RbPbInCl6 (P-31c); r2SCAN+rVV10; Cl quadrupolar coupling constant C_Q (absolute value): 19.5 MHz; highest pure quadrupole resonance frequency of chlorine: 10.5 MHz
AgTi4S8 (R-3m); r2SCAN meta-GGA; g(E_F): 0.48 per eV per atom
La2Ga3Ge (Pmm2); SOGGA11; volume: 24 Å³ per atom
Pr2BiN (P4/nmm); HSE06 hybrid DFT; carrier concentration n = p in the undoped material at room temperature: 1e+20 cm⁻³; carrier concentration n = p in the undoped material at 600 K: 1.3e+20 cm⁻³; carrier concentration n = p in the undoped material at 900 K: 1.7e+20 cm⁻³
MgZn3STe3 (Amm2), ε_[100] = -1%, uniaxial; TASK; computed minimum direct band gap: 1.736 eV
MgCd3Se4 (P-43m); r2SCAN+rVV10; first moment of the normalized magnesium partial phonon density of states: 248 cm⁻¹; first moment of the normalized cadmium partial phonon density of states: 100 cm⁻¹; first moment of the normalized selenium partial phonon density of states: 145 cm⁻¹
wurtzite CdTe (P63mc), +4.5% shear strain between [11-20] and [1-100]; DFT-LDA; computed band gap: 0.6 eV; vs experiment: CdTe (P63mc): band gap 1.47 eV (film, UV-Vis absorption)
Mg3VO4 (P2/c); r2SCAN+U; mean Mg on-site force constant: 184 N/m; mean V on-site force constant: 266 N/m; mean O on-site force constant: 198 N/m
a-Ti–O (33.3 at.% Ti and 66.7 at.% O), indium on the titanium site (InTi), arithmetic mean over sites; HSE06 hybrid DFT (remark: this method failed its lab check; a learned potential made the glass); transition level ε(0/−1) measured from the VBM: 1.20 eV; transition level ε(0/−1) measured down from the CBM: 3.04 eV
Cu3MnSe2S2 (Cmm2); r2SCAN meta-GGA; ΔE_hull: 45 meV per atom; cohesive energy (E_coh): 3.65 eV atom⁻¹; density ρ: 4.66 g/cm³
La3Ir2Ga3 (Cmcm); r2SCAN meta-GGA; DOS(E_F) (with SOC): 0.72 per eV per atom
Pr7SiBr12 (R-3); r2SCAN+rVV10; electron occupation of the 5d subshell per praseodymium atom: 2.0; occupied Pr 5d band center relative to the Fermi level: -3.16 eV; electron occupation of the 3p subshell per silicon atom: 2.9; occupied Si 3p band center relative to the Fermi level: -1.95 eV; electron occupation of the 4p subshell per bromine atom: 5.3; occupied Br 4p band center relative to the Fermi level: -4.94 eV
C2H6AlF4N5 (Fdd2); r2SCAN+rVV10; average QTAIM charge of Al: 2.64 e; average QTAIM charge of C: 1.73 e; average QTAIM charge of N: -1.14 e; average QTAIM charge of H: 0.52 e; average QTAIM charge of F: -0.88 e
Sc2MgRh3 (P4/mmm); r2SCAN meta-GGA; resistivity temperature coefficient α at room temperature: 0.37 % per K; 77 K resistivity: 0.71 μΩ·cm; lowest 8 nm nanowire resistivity among the three axes at room temperature: 14 μΩ·cm; electronic mean free path λ at room temperature weighted by contribution to the current: 33 nm; Drude relaxation time at room temperature: 40 fs; electronic contribution to the thermal conductivity at room temperature (Wiedemann–Franz law): 150 W/(m·K)
DyCrO4 (I4122); r2SCAN+U; phonon cut-off frequency ν_max: 945 cm⁻¹; centroid of the phonon DOS: 372 cm⁻¹; θ_D (from mean phonon frequency): 714 K; width of the largest phonon bandgap: 263 cm⁻¹; vibrational energy at 0 K: 69.3 meV per atom; specific heat at constant volume at 298 K: 0.404 J/(g K)
Ca3Cu2Al7 (C2/m), (100) slab, 9.0 Å thick film; HSE06 hybrid DFT; computed band gap: 0.0 eV
Y3SiSe2 (Immm); r2SCAN meta-GGA; g(E_F): 0.28 per eV per atom
La5NiZn2 (Pbam); r2SCAN meta-GGA; unscreened plasma energy of the conduction electrons: 1.97 eV; minimum unscreened ħω_p over polarizations: 1.56 eV; first (lowest) plasmon energy: 11.26 eV; plasmonic FOM (−Re ε/Im ε) at 633 nm: 0.28; opaque-surface solar absorptance α_sol: 38 %; visible light transmission (VLT) through a 10 nm film: 23 %
Sc3Os4In (Im-3m); r2SCAN meta-GGA; density ρ: 12.72 g/cm³; energy relative to competing phases: 285 meV per atom; cohesive energy (E_coh): 6.05 eV atom⁻¹; N(E_F): 0.66 per eV per atom
Cs3CeY2Te6 (C2/m); r2SCAN+rVV10; m_e*: 3.20 mₑ
C15H9BrN2O (P-1); r2SCAN+rVV10; E(VB) − E(VB−1): 0.05 eV
PdV2O6 (C2/c), T = 300 K; r2SCAN meta-GGA; cutoff frequency for 50% of the phonon heat transport: 63 cm⁻¹; cutoff frequency for 90% of the phonon heat transport: 325 cm⁻¹
CaZrO3/KTaO3 (substrate: NdScO3(001)); a dielectric-dependent hybrid + SOC (remark: this method failed a lab check: barrier for electrons); barrier height for electrons going from CaZrO3 to KTaO3: -2.088 eV
Rb2PaF7 (C2/c); r2SCAN meta-GGA; mean Rb on-site force constant: 39 N/m; mean Pa on-site force constant: 501 N/m; mean F on-site force constant: 95 N/m